First-principles data

sodium thallium cadmium fluoride (NaTlCdF6) (I4mm, tetragonal) by HSE06 -> computed band gap 2.25 eV
cadmium zinc oxide (CdZn2O3) (I-4m2, tetragonal) by HSE06@PBE -> computed band gap 1.73 eV
thallium neodymium sulfide (TlNdS2) (R-3m, rhombohedral) by HSE06 (remark: 4f levels left out) -> computed band gap 2.16 eV
ZnCd3Te2Se2 (Cmm2, orthorhombic), +1% equibiaxial strain in (010) by LDA -> computed band gap 0.20 eV
Al2PAs (I-42d) by HSE06 -> computed band gap 2.17 eV
mercury indium oxide (HgIn2O4) (Fd-3m, cubic) by HSE06 -> computed band gap 1.62 eV
HfPtSe4, sheet by HSE03 -> computed band gap 0.74 eV
lithium iron oxide (Li2FeO3) (Cc, monoclinic) by HSE06 -> computed band gap 2.18 eV
Li4Br3Cl (Pm-3m, cubic) by r2SCAN+rVV10 -> computed band gap 6.20 eV
B9O (C2/m) by HSE06 -> computed band gap 3.32 eV
strontium zirconium titanium oxide (Sr2ZrTiO6) (P4/mmm, tetragonal), at p = 10 GPa by PBE -> computed band gap 2.45 eV
Ba3SiO (P6_3/m, hexagonal) by HSE06 -> computed band gap 1.14 eV; vs experiment: Ba3SiO (orthorhombic inverse perovskite, Pnma): band gap 0.62 eV (ceramic, 300 K, diffuse reflectance)